Crystal & Symmetry & Case & Functional & Remark & Result & expt. \\
\hline
SnGeMoO$_{6}$ & P4$_{2}$nm, no. 102 & evaluated at temperature T = 300 K & r2SCAN & - & third- to second-order force ratio F$_{3}$/F$_{2}$ in percent at classical thermal displacements 13; percentage contribution of four-phonon processes to the scattering of heat-carrying phonons 2; tunnelling contribution as a percentage of thermal conductivity 6 & - \\
Th2Zn & I4/mcm & - & r2SCAN & metallic, and in good metals electrons carry most of the heat & Pugh's ratio B/G 2.23; longitudinal acoustic velocity 3.20 km s⁻¹; transverse wave speed c$_{T}$ 1.70 km s⁻¹; Debye sound velocity v$_{D}$ 1.90 km s⁻¹; Θ$_{D}$ 188 K; minimum lattice contribution to the thermal conductivity 0.41 W m-1 K-1 & - \\
PbTcO$_{3}$ & P31c, no. 159 & - & r2SCAN & - & net spin moment 0.00 Bohr magnetons per atom & - \\
GeSc2STe3 & R3m & -0.5% biaxial strain in the (0001) plane & rVV10 & - & lowest Γ-point phonon frequency excluding acoustic modes (imaginary reported as negative) 32.94 cm⁻¹ & - \\
MgCd$_{2}$F$_{6}$ & P-31m, no. 162 & - & PET-MAD-S 1.6+D3(BJ) (machine-learned potential) & - & bulk modulus B$_{0}$ 91 GPa & - \\
Mn$_{3}$Cr$_{2}$O$_{8}$ & C2/m, no. 12 & - & r2SCAN+U & - & splitting between the top valence band and the next same-spin band 0.06 eV & - \\
BaZn3ScGaO7 & P63mc & - & r2SCAN shifted to the HSE06 gap & - & long-wavelength limit of the optical refractive index n$_{∞}$ 1.90; high-frequency relative permittivity 3.62; refractive index at 589 nm 1.94; Δn (long-wavelength limit) 0.002; Δn at 589 nm 0.002; Abbe value 34 & - \\
Ag$_{2}$ZnSnS$_{2}$Se$_{2}$ & Fmm2, no. 42 & - & PBEsol & without LO-TO splitting & highest optical phonon frequency at Γ 307 cm⁻¹ & - \\
CaCuMg$_{14}$O$_{16}$ & Pmmm, no. 47 & - & r2SCAN & - & modulus of rigidity 119 GPa; Young's modulus E 287 GPa; Poisson's ratio ν 0.20; density 3.77 g cm⁻³; bulk modulus under hydrostatic loading 161 GPa; universal anisotropy index A^U 0.19 & - \\
ordered Hg$_{0.5}$Zn$_{0.5}$Te (1 1 2) & P-4m2, no. 115 & Te-terminated, with HgZn beneath & r2SCAN+rVV10 & - & theoretical E$_{g}$,surf 0.51 eV & - \\
beta-RhBi$_{2}$ & - & - & r2SCAN+rVV10 & - & modulus of rigidity 20 GPa; Young's modulus E 52 GPa & - \\
CuAgSe3 & C2 & - & MACE-MPA-0 (machine-learned potential) & without LO-TO splitting & highest optical phonon frequency at Γ 217 cm⁻¹ & - \\
D019 LaAl$_{3}$ & - & - & r2SCAN & - & volume 22.4 Å3/atom & - \\
ordered Ga$_{0.5}$Al$_{0.5}$F$_{3}$ & R-3, no. 148 & O on the F site (OF) & r2SCAN with HSE06 band edges & - & (0/+) level relative to the valence band maximum 1.95 eV; (0/+) level's depth below the conduction band minimum 6.97 eV; (−/0) level relative to the valence band maximum 4.99 eV; (−/0) level's depth below the conduction band minimum 3.94 eV & - \\
MnNiRuSn & F-43m, no. 216 & - & r2SCAN+SOC & - & local orbital moment on Mn for spin quantisation along the a axis 0.016 μB; local orbital moment on Ni for spin quantisation along the a axis 0.035 μB; local orbital moment on Ru for spin quantisation along the a axis -0.010 μB & - \\
CuGaTeSe & Cc & - & HSE06 with spin-orbit coupling & - & theoretical energy gap 1.20 eV & CuGaTeSe (I-42d): band gap = 1.5 eV (film, optical transmittance and reflectance) \\
Na2BaMn(PO4)2 & P-3m1 & - & r2SCAN+U & - & formation energy -2.71 eV per atom & - \\
TbTmGeI$_{2}$ & P3m1, no. 156 & - & r2SCAN+rVV10 shifted to the HSE06 gap & 4f levels left out & theoretical absorption threshold measured from the band-gap energy 0.48 eV; absorption threshold for vertical transitions at α = 10 μm⁻¹ 0.99 eV; direct absorption coefficient at 589 nm 29 per μm; photovoltaic efficiency limit of a 0.5 μm film from direct optical transitions 9.5 % & - \\
La$_{4}$RuSi & C2/c, no. 15 & - & r2SCAN & - & fractional change in magnetic moment per fractional change in volume 5.73; bulk modulus under hydrostatic loading 34.1 GPa & - \\
Hf$_{2}$Ti$_{2}$O & P-3m1, no. 164 & constrained to the Hf$_{2}$Zr$_{2}$O lattice & HSE06 & - & lowest Γ-point phonon frequency excluding acoustic modes (imaginary reported as negative) 58.02 cm⁻¹ & - \\
TaNb2O6 & P42/mnm & neutral Nb vacancy, Nb-rich & r2SCAN & - & E$_{f}$ 1.28 eV & - \\
BaLuAgSe2S & Cmcm & - & r2SCAN+rVV10 & - & occupation n_4d per Ag atom 9.8; Ag 4d-band center vs. VBM (occupied states) -4.01 eV; occupation n_5p per Ba atom 6.0; Ba 5p-band center vs. VBM (occupied states) -12.78 eV; occupation n_5d per Lu atom 1.9; occupation n_4f per Lu atom 14 & - \\
TaVGaC & P-3m1, no. 164 & - & r2SCAN & - & size of the V NMR quadrupolar coupling C$_{Q}$ 0.541 MHz; highest V NQR frequency 0.116 MHz; gallium electric field gradient (V$_{zz}$) -12.8 ×10²¹ V/m²; electric field gradient asymmetry η at the gallium nucleus 0.00; size of the Ga NMR quadrupolar coupling C$_{Q}$ 53.1 MHz; highest Ga NQR frequency 26.5 MHz & - \\
AgSb$_{2}$O$_{6}$ & C2/m, no. 12 & - & r2SCAN & - & energy above the convex hull 31 meV/atom; atomization energy per atom 3.95 eV per atom; density 6.46 g cm⁻³; formation energy with SOC -1.166 eV per atom & - \\
amorphous O-Al-Hf (25 at.% Al and 12.5 at.% Hf, balance O) & - & B on the Al site (BAl), site average, Fermi energy at the valence-band edge, reference phases α-rhombohedral B and fcc Al & r2SCAN & the same calculation in HSE06 failed its lab check; a learned potential made the glass & formation energy E^f[X^q] at q = +1 1.82 eV; formation energy E^f[X^q] at q = 0 1.93 eV; formation energy E^f[X^q] at q = -1 6.28 eV & - \\
ordered In$_{0.5}$Ga$_{0.5}$AlS$_{3}$ & C2/c, no. 15 & - & r2SCAN & - & bulk modulus B$_{0}$ 27 GPa & - \\
CaCuAlGe$_{2}$ & I-4m2, no. 119 & - & r2SCAN & - & resistivity × MFP, worst axis 20.4 ×10⁻¹⁶ Ω m² & - \\
Pm-3m ScAl$_{3}$(100) on I4$_{1}$/amd HfSiO$_{4}$(110) & - & - & r2SCAN+rVV10 & this method failed a lab check: work of separation & work of separation 1.20 J m-2 & - \\
Zr2AlSi2 & P4/mbm & - & r2SCAN & - & density 5.13 g cm⁻³; decomposition energy (negative if stable) 107 meV/atom; atomization energy per atom 5.55 eV per atom; D(E$_{F}$) 0.74 per eV per atom & - \\
Ti$_{5}$Mn$_{4}$ & P-3m1, no. 164 & - & r2SCAN+SOC & - & magnetic anisotropy constant K 0.12 MJ/m³; magneto-crystalline anisotropy energy E$_{MCA}$ 0.025 meV per magnetic atom; magnetic anisotropy field H$_{K}$ 1.0 T; κ (magnetic hardness) 1.33; theoretical (BH)_max 17 kJ/m³; μ₀M_spin 0.29 T & - \\
EuZnPH & P6$_{3}$mc, no. 186 & - & r2SCAN & - & DOS-weighted average of E − E$_{F}$ over occupied P 3p states -3.30 eV; occupation n_1s per H atom 1.3; DOS-weighted average of E − E$_{F}$ over occupied H 1s states -5.36 eV & - \\
InGeSe & R-3m, no. 166 & - & AMSET without the carriers' screening of phonons (r2SCAN's bands fitted to HSE06's, with spin-orbit coupling) & - & Seebeck coefficient calculated with AMSET at 900 K and a hole concentration of 10¹⁹ cm⁻³ 341 uV/K; polar optical phonon scattering rate of holes in the pure crystal at 900 K 85.0 per ps; relative contribution of polar optical phonons to hole scattering in the pure crystal at 900 K 83 % & - \\